DFT results

ZrRhSi (space group P-62m, hexagonal) by DFT-r2SCAN -> resistivity times mean free path along worst axis 23.8 ×10⁻¹⁶ Ω m²
Ca0.875Sr0.125V4O9 (space group P4/n, tetragonal), disordered solid solution by r²SCAN+U -> mixing energy 0.7 meV/atom, interaction parameter 0.095 eV per shared site, net spin moment 0.00 μB/atom, density 3.76 g/cm³, volume above Vegard's law -0.3 %
CsTe2O6 (space group R-3m, rhombohedral) by DFT-r2SCAN -> theoretical least direct gap 0.97 eV, theoretical band gap with spin-orbit coupling 0.97 eV [experimental value: band gap = 1.36 eV (powder, diffuse reflectance)]
TlCoMnS3 (space group P21/m, monoclinic) by DFT-r2SCAN -> net magnetic moment 0.00 μB per atom
Cu2ZnBr4 (space group P-42m, tetragonal), under an applied pressure of 3 GPa by PET-OMAD-S (machine-learned potential) -> lowest optical phonon at the zone centre (negative if imaginary) 30.93 cm⁻¹
Sr2ZrF8 (space group C2/m, monoclinic) by DFT-r2SCAN -> field gradient Vzz (Sr) 6.80 ×10²¹ V/m², field gradient's asymmetry (Sr) 0.85, quadrupole coupling size (Sr) 50.2 MHz, highest NQR line (Sr) 7.85 MHz, field gradient Vzz (Zr) 13.0 ×10²¹ V/m², field gradient's asymmetry (Zr) 0.69
C13H22SSi2 (space group P-1, triclinic) by r²SCAN+rVV10 shifted to the HSE06 gap -> refractive index at 589 nm (at 23° from a) 1.59, refractive index at 589 nm (at 36° from b) 1.72, refractive index at 589 nm (at 20° from c) 2.24
BiCr3(BO3)4 (space group R32) by r²SCAN+U -> rms displacement along one axis at 298 K (Bi) 0.074 Å, rms displacement along one axis at 298 K (Cr) 0.057 Å, rms displacement along one axis at 298 K (B) 0.068 Å, rms displacement along one axis at 298 K (O) 0.080 Å
La2Pt2O5 (space group P42/m, tetragonal) by DFT-r2SCAN -> net magnetic moment 0.00 μB per atom
NbAuZnGa (space group Pmmm) by DFT-r2SCAN -> interband ε2 (3 eV) 14, interband ε2 (5 eV) 12
HfSnMo2O10 (space group P-1, triclinic) by DFT-PBEsol -> bulk modulus 36 GPa
CaSe2O6 (space group P21/c) by DFT-r2SCAN -> hole mass (at 16° from the normal to the bc plane) 2.2 m_e, hole mass (along b) 3.8 m_e, hole mass (at 16° from c) 7.7 m_e
Cs2HF (space group R-3m, rhombohedral) by r²SCAN+rVV10 -> electrons per atom (filled shells, Cs 5p) 5.9, band centre from the valence band top (filled shells, Cs 5p) -7.90 eV, electrons per atom (filled shells, H 1s) 1.6, band centre from the valence band top (filled shells, H 1s) -0.09 eV, electrons per atom (filled shells, F 2p) 5.8, band centre from the valence band top (filled shells, F 2p) -3.03 eV
Pd6CuSb (space group C2/m, monoclinic) by DFT-r2SCAN -> resistivity times mean free path along worst axis 16.6 ×10⁻¹⁶ Ω m²
Pt2TiGa (space group P63/mmc, hexagonal) by DFT-r2SCAN -> nearest neighbours (Pt–Ga) 2.54 Å, nearest neighbours (Pt–Ti) 2.78 Å
La4IrTeSe2 (space group P2/m, monoclinic) by r²SCAN+rVV10 -> elastic constant (C11) 95.6 GPa, elastic constant (C12) 41.8 GPa, elastic constant (C13) 45.6 GPa, elastic constant (C22) 119 GPa, elastic constant (C23) 52.5 GPa, elastic constant (C33) 97.4 GPa